Calculated properties

When tetragonal Ca1 Eu1 P2 Rb2 (space group P4̄m2, no. 115) is calculated with r2SCAN+rVV10, the distance to the convex hull is 34 meV atom⁻¹, the atomization energy per atom is 3.16 eV per atom and the mass density is 3.50 g/cc. When tetragonal Hg2 Mg2 Se3 Te1 (space group P4̄m2, no. 115) is calculated with WC (remark: without LO-TO splitting), the highest optical phonon frequency at Γ is 292 cm^-1. When amorphous Sb36Te39Se25 is calculated with r2SCAN+rVV10 (remark: a learned potential made the glass; this method failed its lab check; its conductivities tend to be low), the AF thermal conductivity at 600 K is 0.167 W/m·K. We ran PBEsol on Zn_{Mg} (site 1 of 2) in tetragonal Ca1 Mg6 Y1 (space group P4/mmm, no. 123) (1-in-24 replacement) and found that its average DOS within approximately ±0.4 eV of the Fermi level is 0.749 states/eV per atom. We ran rVV10 on monoclinic In1 P1 S3 (space group C2/m, no. 12) and found that its theoretical minimum direct band gap is 1.012 eV. When monoclinic SrAl₂O₄ is calculated with revM11, the theoretical minimum direct band gap is 11.51 eV and the 50th-percentile optical transition energy is 19.23 eV. Experiment gives it a band gap of 6.5 eV. When alpha-V2O5 (space group Pmmn) (at 600 K) is calculated with r2SCAN+rVV10, the lattice thermal conductivity along the a axis is 5.7 W/m·K, the lattice thermal conductivity κ_l in the b direction is 3.2 W/m·K and the LTC along the c-axis is 2.1 W/m·K. We ran r2SCAN on tetragonal Al3 Co1 Sc4 (space group P4/mmm, no. 123) and found that its Co magnetic moment is 1.47 Bohr magnetons. When cubic Hf1 Pd1 Rh1 Sc1 (space group F4̄3m, no. 216) is calculated with r2SCAN, the abs. cross section per particle volume (small sphere in water, 400–700 nm) is 25 μm²/μm³ and the abs. cross section per particle volume (small sphere in water, 700–1350 nm) is 6.9 μm²/μm³. When monoclinic Au6 Cu5 Sb1 (space group P2/m, no. 10) is calculated with r2SCAN, the bare Drude plasma energy is 5.71 eV, the unscreened plasma energy (minimum over polarisation directions) is 5.48 eV, the plasmonic quality factor −ε_1/ε_2 at 633 nm is 0.99, the opaque-surface solar absorptance α_sol is 26 %, the T_vis of a 10 nm film is 32 % and the spectral extent of optical hyperbolicity is 0.00 eV. When positive charge carriers (holes) in monoclinic Ba3 O20 Si4 Te1 Zn6 (space group C2/m, no. 12) is calculated with HSE06+SOC, the thermopower at 300 K for a doping level of 1e+18 cm⁻³ is 665 uV/K, the thermopower at 300 K for a doping level of 1e+19 cm⁻³ is 467 uV/K, the thermopower at 300 K for a doping level of 1e+20 cm⁻³ is 270 uV/K and the thermopower at 300 K for a doping level of 1e+21 cm⁻³ is 82 uV/K. We ran r2SCAN on L12 Ti₃Al (space group Pm3̄m, no. 221) and found that its 3d orbital population per Ti atom (occupied states) is 3.0, its barycentre of the filled part of the Ti 3d band referenced to the Fermi energy is -1.28 eV, its 3p orbital population per Al atom (occupied states) is 2.6 and its barycentre of the filled part of the Al 3p band referenced to the Fermi energy is -2.50 eV.